Calculations on BaGe(BO3)2 (space group R-3) with r2SCAN (remark: without LO-TO splitting) yield a highest phonon wavenumber at q = 0 (without LO–TO splitting) of 1239 cm⁻¹.

With HSE06, we obtain for Ga<sub>4</sub>NP<sub>2</sub>Sb (space group P3m1, no. 156) (remark: without LO-TO splitting) a highest phonon wavenumber at q = 0 (without LO–TO splitting) of 615 cm⁻¹.

With PBEsol, we obtain for I<sub>4</sub>LiNa<sub>2</sub>Tl (space group Cmmm, no. 65) (biaxial ε<sub>∥</sub> = -0.5%, (010) plane) (remark: without LO-TO splitting) a highest phonon wavenumber at q = 0 (without LO–TO splitting) of 207 cm⁻¹.

With PET-MAD-S 1.6 (machine-learned potential), we obtain for trigonal Te (remark: doubtful: it relaxed to a cell whose proportions differ from the given one's by over 8%; without LO-TO splitting) a highest phonon wavenumber at q = 0 (without LO–TO splitting) of 138 cm⁻¹. Experiment gives it a highest zone-centre phonon of 141 cm⁻¹ (Raman at room temperature).

Calculations on In2NAs (space group P-4m2) with PET-OMAD-S (machine-learned potential) (remark: without LO-TO splitting) yield a highest phonon wavenumber at q = 0 (without LO–TO splitting) of 466 cm⁻¹.

Calculations on Ag<sub>5</sub>Cl<sub>2</sub>F<sub>3</sub> (space group C2/m, no. 12) with r2SCAN (remark: has imaginary modes; without LO-TO splitting) yield a highest phonon wavenumber at q = 0 (without LO–TO splitting) of 265 cm⁻¹.

With r²SCAN+U, we obtain for SrMgV(PO4)2 (space group P-1) (remark: without LO-TO splitting) a highest phonon wavenumber at q = 0 (without LO–TO splitting) of 1164 cm⁻¹.

With PBEsol, we obtain for Mg2TiO4 (space group P-3m1) (remark: without LO-TO splitting) a highest phonon wavenumber at q = 0 (without LO–TO splitting) of 757 cm⁻¹. Experiment gives Mg2TiO4 (alloy, Fd-3m) a highest zone-centre phonon of 728 cm⁻¹ (Raman spectroscopy).

With PET-OMAD-S (machine-learned potential), we obtain for O<sub>4</sub>PSc (space group P2<sub>1</sub>/c, no. 14) (remark: without LO-TO splitting) a highest phonon wavenumber at q = 0 (without LO–TO splitting) of 869 cm⁻¹.

Calculations on CdHgSTe (space group Pmm2) (+1.6% biaxial strain in the (001) plane) with Stillinger-Weber (force field) (remark: without LO-TO splitting) yield a highest phonon wavenumber at q = 0 (without LO–TO splitting) of 363 cm⁻¹.

With r2SCAN, we obtain for CdPbTe<sub>2</sub> (space group R3m, no. 160) (remark: without LO-TO splitting) a highest phonon wavenumber at q = 0 (without LO–TO splitting) of 147 cm⁻¹.

With r2SCAN, we obtain for Ag<sub>5</sub>CaO<sub>6</sub>Sb (space group P-31c, no. 163) (remark: without LO-TO splitting) a highest phonon wavenumber at q = 0 (without LO–TO splitting) of 648 cm⁻¹.

Calculations on PbTe<sub>2</sub>Zn (space group I-42d, no. 122) with PET-OMAD-S (machine-learned potential) (remark: without LO-TO splitting) yield a highest phonon wavenumber at q = 0 (without LO–TO splitting) of 180 cm⁻¹.

With MACE-MPA-0+D3(BJ) (machine-learned potential), we obtain for AsCa<sub>2</sub>K<sub>2</sub>Sb (space group P4mm, no. 99) (remark: without LO-TO splitting) a highest phonon wavenumber at q = 0 (without LO–TO splitting) of 210 cm⁻¹.

Calculations on AuC<sub>2</sub>SnZr<sub>4</sub> (space group P-6m2, no. 187) with MACE-MPA-0 (machine-learned potential) (remark: without LO-TO splitting) yield a highest phonon wavenumber at q = 0 (without LO–TO splitting) of 469 cm⁻¹.

With rev-vdW-DF2, we obtain for AlAuTi (space group F-43m, no. 216) (remark: without LO-TO splitting) a highest phonon wavenumber at q = 0 (without LO–TO splitting) of 276 cm⁻¹.